At the TASK level, BiFe₂SbO₈ (Immm, No. 71) (+1.6% uniaxial strain along [100]) shows a theoretical min. direct gap of 1.362 eV. According to r²SCAN, Si₂CP₄ (Aea2, No. 41) has a theoretical min. direct gap of 0.838 eV. According to HSE06+D3, BiAsSe₂Te (R3̄m, No. 166) has a theoretical min. direct gap of 1.102 eV. According to r²SCAN, Cd4SSe2Te (Amm2) (at 8 GPa) has a theoretical min. direct gap of 0.792 eV. At the GW (G0W0@r²SCAN) level, ordered Mg₀.₂₅Cd₀.₇₅S (R3m, No. 160) shows a theoretical min. direct gap of 2.592 eV. According to HSE, Mg4STe3 (R3m) has a theoretical min. direct gap of 2.659 eV and a hole effective mass mh* harmonically averaged over directions of 0.490 m_0. According to ωB97X, Cs2Na2HfSe3S (P1) has a theoretical min. direct gap of 7.777 eV. At the HSE12s+SOC level, a (100)-oriented ordered SrSe₀.₈Te₀.₂ surface (I4/m, No. 87) (19.9 Å film) shows a theoretical min. direct gap of 2.791 eV. At the AM05 level, VAlO₄ (I4₁/amd, No. 141) shows a theoretical min. direct gap of 3.166 eV. According to HSE12s, AgRbBr₂ (R3̄m, No. 166) has a theoretical min. direct gap of 3.882 eV. At the HSE level, RbLiMoO4 (P31c) (on the lattice of RbLiCrO4) shows a theoretical min. direct gap of 6.311 eV. At the HSEsol level, the (100) surface of Li2MgTiO4 (I-4m2) (8.1 Å film) shows a theoretical min. direct gap of 4.893 eV. At the HSE level, ZrMg₂O₄ (Imma, No. 74) shows a theoretical min. direct gap of 5.536 eV. According to HISS, ordered Al₁.₅Ga₀.₅O₃ (Pc, No. 7) (+2% uniaxial strain along [010], other dimensions held) has a theoretical min. direct gap of 7.398 eV. Measurements on Al1.5Ga0.5O3 (alloy, R-3c) find a band gap of 7.88 eV (film, XPS energy-loss onset). At the HSE level, WKCsO₂F₄ (Cm, No. 8) (+3% biaxial strain in the (001) plane, other dimensions held) shows a theoretical min. direct gap of 4.816 eV. According to HSE06+D3, Ge10H16O5 (P1) (at 2 GPa) has a theoretical min. direct gap of 4.130 eV. At the SOGGA11-X level, AuCsS₂O₈ (P1̄, No. 2) shows a theoretical min. direct gap of 6.008 eV. At the rev-vdW-DF2 level, SrAg2SeTe (P3m1) (-1.5% biaxial strain in the (10-10) plane) shows a theoretical min. direct gap of 0.188 eV. According to HSE, Bi₂Cu₃K₂Rb (R3̄m, No. 166) has a theoretical min. direct gap of 1.732 eV, an arithmetic mean of the Voigt and Reuss shear moduli of 9.70 GPa, a polycrystalline Young's modulus (Hill) of 24.70 GPa, a c11 of 30.97 GPa, a c12 of 10.48 GPa and a c13 of 11.94 GPa. According to HSE, TaAlBa₂O₆ (Fm3̄m, No. 225) (on the lattice of Sr2AlTaO6) has a theoretical min. direct gap of 5.289 eV. At the GGA-PBEsol level, ordered MgHf₀.₅Zr₀.₅N₂ (P2/m, No. 10) (+3.6% biaxial strain in the (010) plane) shows a theoretical min. direct gap of 0.951 eV. According to HSE, ZnPtTaLi (F4̄3m, No. 216) has a theoretical min. direct gap of 1.834 eV, an arithmetic mean of the Voigt and Reuss shear moduli of 86.75 GPa, a polycrystalline Young's modulus (Hill) of 222.9 GPa, a c11 of 231.1 GPa, a c12 of 143.7 GPa and a c44 of 136.9 GPa. According to HSE, Mg₃BN₃ (P6₃/mmc, No. 194) (-0.8% biaxial strain in the (10-10) plane) has a theoretical min. direct gap of 2.500 eV, an energy relative to the unstrained structure of 0.997 meV per atom and an average in-plane stress (tensile positive) of -1.621 GPa. At the TASK level, MoLuN₃ (Cmcm, No. 63) shows a theoretical min. direct gap of 1.296 eV. According to HSE, AlGa₄As₃N₂ (C2, No. 5) has a theoretical min. direct gap of 1.425 eV. At the OFR2 level, ordered Mg₀.₄Cd₀.₆S₀.₆Se₀.₄ (R3m, No. 160) (+3% biaxial strain in the (0001) plane) shows a theoretical min. direct gap of 1.199 eV. According to OFR2, C7H7ClO4 (P-1) (at 2 GPa) has a theoretical min. direct gap of 2.699 eV. At the LDA (VWN) level, SnHfO₄ (I4̄m2, No. 119) shows a theoretical min. direct gap of 3.379 eV. According to HSE06+D3, S (C2/c) (at 6 GPa) has a theoretical min. direct gap of 2.437 eV. According to WC, wurtzite ZnS (P63mc) (at 6 GPa) has a theoretical min. direct gap of 2.299 eV. As measured, ZnS (2H, P63mc) at ambient pressure has a band gap of 3.91 eV (2 K, gap at Gamma). According to TM, ordered Ga₀.₄Al₀.₂In₀.₄N (R3m, No. 160) has a theoretical min. direct gap of 0.309 eV. According to HSE, iridarsenite (IrAs2) (P21/c) has a theoretical min. direct gap of 1.561 eV.